DFT results

With r2SCAN meta-GGA, we obtain for GaCdAsS in R3m (T = 300 K) a lattice contribution to the thermal conductivity of 14 W/(m·K), an isotopically pure lattice thermal conductivity of 14 W/(m·K), a lattice thermal conductivity including grain-boundary scattering (100 nm grains) of 6.5 W/(m·K), a lattice thermal diffusivity αL of 8.6 mm²/s, an isochoric heat capacity Cv of 1.61 MJ/(m³ K) and a specific-heat-weighted anharmonic phonon linewidth in percent of frequency of 0.93.
With HSE06+D3, we obtain for TeAsCl in P3m1 a bulk modulus B0 of 25 GPa.
With r2SCAN meta-GGA, we obtain for Ru2GeAs in Pmc2_1 an absorption cross section per particle volume (C_abs/V) for a small sphere immersed in water, 400 to 700 nm of 9.8 μm²/μm³ and an absorption cross section per particle volume (C_abs/V) for a small sphere immersed in water, 700 to 1350 nm of 3.5 μm²/μm³.
Calculations on Ag2IrBa8 in C2/m with r2SCAN+rVV10 yield a volume per atom of 50 Å3/atom.
With r2SCAN meta-GGA, we obtain for Pd2CaAs in Pnma an electron occupation of the 4d subshell per palladium atom of 9.4, a centroid of the occupied Pd 4d PDOS (EF = 0) of -3.13 eV, an electron occupation of the 4s subshell per arsenic atom of 1.6, a centroid of the occupied As 4s PDOS (EF = 0) of -11.92 eV, an electron occupation of the 4p subshell per arsenic atom of 4.0 and a centroid of the occupied As 4p PDOS (EF = 0) of -3.99 eV.
Calculations on GaZn3Mg6 in P6_3mc (pH: 7) with a Pourbaix diagram (r2SCAN, with tabulated energies of ions and oxides) yield a thermodynamic driving force for aqueous decomposition at pH 7 and a potential of 1.23 V of 5.50 eV atom⁻¹, an atomic fraction lost to dissolution or gas evolution at pH 7 and 1.23 V (excluding O and H) of 85 % and a volume of O-bearing solid corrosion products normalized to the volume of material consumed (pH 7, 1.23 V) of 0.2.
With r2SCAN+rVV10, we obtain for MoWSe2S2 in P-3m1 (T = 600 K) a median heat-carrier speed in the most thermally conductive direction of 2.5 km/s and a κ-weighted median phonon lifetime for transport along the most conductive direction of 26 ps.
With SevenNet-l3i5 (machine-learned potential), we obtain for Hf2Rh2Zn in Immm a volume per atom of 18 Å3/atom.
Calculations on a randomly mixed alloy of Ho0.754Y0.246N in Fm-3m with HSE06 hybrid DFT (remark: 4f levels left out) yield a calculated VBM–CBM gap of 0.9 eV.
Calculations on PuNa3K3I8 in R-3m with r2SCAN+U yield a size of the spin moment per plutonium atom with spin-orbit interaction included of 5.54 μB and a net spin moment μS from a spin-orbit calculation of 5.87 μB per formula unit.
Calculations on a Mg substitutional on Y in AlYTeO6 in P-31c with r2SCAN with HSE06 band edges (remark: further charges may be stable) yield a spectral width of the emission at T = 300 K (e⁻ capture, initial q = 0) of 0.75 eV.
Calculations on GaPOS3 in P1 with HSE06 hybrid DFT (remark: doubtful) yield a hole effective mass (harmonic mean over directions) of 1.516 m0.
Calculations on W2SO5 in P4mm (applied [001]–[110] shear of +3.6%) with HSE06 hybrid DFT yield a calculated minimum direct energy gap of 1.807 eV, an E_strain of 0.464 meV atom⁻¹ and a tangential stress of 0.215 GPa.
Calculations on Ag2CaGeS4 in I-42m with r2SCAN meta-GGA yield a volume per atom of 22 Å3/atom.
Calculations on Hg2AuAg3O8 in P-1 (-1% [100] uniaxial strain) with HSE06 hybrid DFT yield an a-axis lattice constant of 5.923 angstrom, a lattice parameter b of 6.023 angstrom, a c of 6.560 angstrom, a density of 9.659 g/cm³, a mean nearest-neighbor separation of 2.045 angstrom and a minimum first-shell distance around Hg of 2.430 angstrom.
With HSE06 hybrid DFT, we obtain for an As substitutional on Ge next to a N substitutional on O in rutile germanium dioxide (remark: As_Ge–N_O(+4) has rearranged away from the named sites; As_Ge–N_O(+4) may not be converged) a net spin moment at charge +4 of 0 μB.
Calculations on Lu2CuB4O10 in P21/c with r2SCAN+U yield an onset of opposite-spin states below the top of the valence band of 0.08 eV and a CBM offset between the two spin channels of 3.36 eV.
With r2SCAN with HSE06 band edges, we obtain for the interface between MgEr and SiGe(001) (remark: this method failed its lab check; 4f levels left out) a Schottky barrier to the conduction band of 0.26 eV and a Schottky barrier to the valence band of 0.78 eV.
Calculations on CdNaAsO4 in I-4 with DFT (PBEsol) yield a bulk modulus B0 of 35 GPa.
With DFT (PBEsol), we obtain for ZnCuAuPt in Pmmm a softest optical mode frequency at q = 0 (negative if unstable) of 93.45 cm⁻¹, a total EPC strength λ of 0.147 and an electron mean free path at 300 K of 31.46 nm.
With r2SCAN meta-GGA, we obtain for La3Pd2Pt2Ge4 in Immm a calculated fundamental gap including spin–orbit effects of 0.00 eV.
With HSE06 hybrid DFT, we obtain for Zn2YGe in P4/mmm ((001)-plane biaxial strain: +2.4%) (remark: without LO-TO splitting) an ω_max(Γ) of 199 cm⁻¹.
With HSE06 hybrid DFT, we obtain for W2SrO6 in C2/m a minimum first-shell distance around O of 1.869 angstrom and a longest O–neighbour distance in the first coordination sphere of 2.112 angstrom.
Calculations on PtTlKF6 in P-31c with r2SCAN meta-GGA yield a convex hull distance ΔE_hull of 43 meV atom⁻¹, an E_coh per atom of 3.62 eV atom⁻¹, a density of 5.56 g/cm³ and an E_form (SOC) of -2.071 eV atom⁻¹.
Calculations on IrTlRb2O4 in I-4m2 with r2SCAN meta-GGA yield a Vzz(Tl) of 1.09 ×10²¹ V/m², a Tl quadrupolar asymmetry parameter ηQ of 0.00, a Vzz(O) of -2.47 ×10²¹ V/m², an O quadrupolar asymmetry parameter ηQ of 0.65, an O quadrupolar coupling magnitude of 1.53 MHz and a maximum oxygen nuclear quadrupole resonance (NQR) frequency of 0.428 MHz.
Calculations on RbLaO2(10-14) grown on TiO2(110) (P4_2/mnm) with r2SCAN+rVV10 with HSE06 band edges yield a valence-band offset (RbLaO2 minus TiO2) of 0.584 eV and a conduction-band offset (RbLaO2 minus TiO2) of 1.95 eV.
With r2SCAN shifted to the HSE06 gap + spin-orbit coupling, we obtain for La2CaTe4 in I-42d a static refractive index n(0) of 3.07, an electronic dielectric constant of 9.41, an optical constant n at 589 nm of 3.75, a long-wavelength birefringence of 0.033, an optical anisotropy Δn (589 nm) of 0.051 and a photon energy hν at the 1 per micron onset of direct absorption of 1.85 eV.
Calculations on SnCdMg2Te4 in P2/m with HSE06 hybrid DFT yield an E_f of -0.6 eV atom⁻¹.
With r2SCAN+U, we obtain for NpPb2TlCl8 in P2/m a convex hull distance ΔE_hull of 68 meV atom⁻¹ and a density of 4.71 g/cm³.
Calculations on Nb6Sr7O21 in R-3 with r2SCAN meta-GGA yield an ε2^inter(3 eV) of 0.00 and an ε2^inter(5 eV) of 3.9.
Calculations on CuPt5Pd2 in I4/mmm with r2SCAN meta-GGA yield an average interband dielectric loss factor ε″ over the 800–2500 nm band of 73.
Calculations on Na2S·5H2O in Cmcm with r2SCAN+rVV10 yield an electron effective mass along a of 0.39 m0, an electron effective mass along c of 0.42 m0 and an electron m* (∥ b) of 0.49 m0.